First-principles data

According to r2SCAN + SOC, MnCs2Cl5 (#107) has a magnetic anisotropy constant of 0.17 MJ/m³, a magnetic anisotropy energy of 0.27 meV per magnetic atom and a spin magnetisation of 0.18 T.
At the r2SCAN + SOC level, Sn2RhCoLa (#129) shows a magnetic anisotropy constant of -0.64 MJ/m³ and a magnetic anisotropy energy of -0.42 meV per magnetic atom.
At the r2SCAN + SOC level, IrRh2Ni (#12) shows a magnetic anisotropy constant of 1.96 MJ/m³ and a magnetic anisotropy energy of 0.64 meV per magnetic atom.
According to r2SCAN + SOC, Mn4Te3Se (P-6m2) has a magnetic anisotropy constant of -0.58 MJ/m³ and a magnetic anisotropy energy of -0.17 meV per magnetic atom.
At the r2SCAN + SOC level, Au8Mn (#139) shows a magnetic anisotropy constant of 0.36 MJ/m³ and a magnetic anisotropy energy of 0.35 meV per magnetic atom.
At the r2SCAN + SOC level, MnFe4SiB2 (I4/mcm) shows a magnetic anisotropy constant of -0.50 MJ/m³, a magnetic anisotropy energy of -0.049 meV per magnetic atom and a spin magnetisation of 1.62 T. In the lab, MnFe4SiB2 (alloy, tetragonal Cr5B3 type, I4/mcm) shows a saturation moment per atom of 1.065 μB (5 K, SQUID magnetometry).
According to r2SCAN + SOC, Mn3Cu3Te8 (#166) has a magnetic anisotropy constant of 1.38 MJ/m³, a magnetic anisotropy energy of 1.0 meV per magnetic atom, a magnetic anisotropy field of 10 T, a magnetic hardness parameter of 3.97, a bound on the energy product of 22 kJ/m³ and a spin magnetisation of 0.33 T.
At the r2SCAN + SOC level, Mn2KCs3Cl8 (#164) shows a magnetic anisotropy constant of -0.053 MJ/m³ and a magnetic anisotropy energy of -0.078 meV per magnetic atom.
According to r2SCAN + SOC, AlInMnSe4 (#82) has a magnetic anisotropy constant of 0.040 MJ/m³ and a magnetic anisotropy energy of 0.047 meV per magnetic atom.
At the r2SCAN + SOC level, HfMn2Ge4O12 (#125) shows a magnetic anisotropy constant of 0.075 MJ/m³ and a magnetic anisotropy energy of 0.053 meV per magnetic atom.
At the r2SCAN + SOC level, RhFeZrSi2 (#119) shows a magnetic anisotropy constant of 0.60 MJ/m³ and a magnetic anisotropy energy of 0.27 meV per magnetic atom.
According to r2SCAN + SOC, FeCrGe (#164) has a magnetic anisotropy constant of 0.82 MJ/m³, a magnetic anisotropy energy of 0.099 meV per magnetic atom, a magnetic anisotropy field of 6.7 T, a magnetic hardness parameter of 3.30, a bound on the energy product of 19 kJ/m³ and a spin magnetisation of 0.31 T.